SrAgBi in F-43m by PET-MAD-S 1.6 (machine-learned potential) → volume 30.5 Å³ per atom [observed: SrAgBi (P63/mmc): volume 29.10 Å³/atom (diffraction)]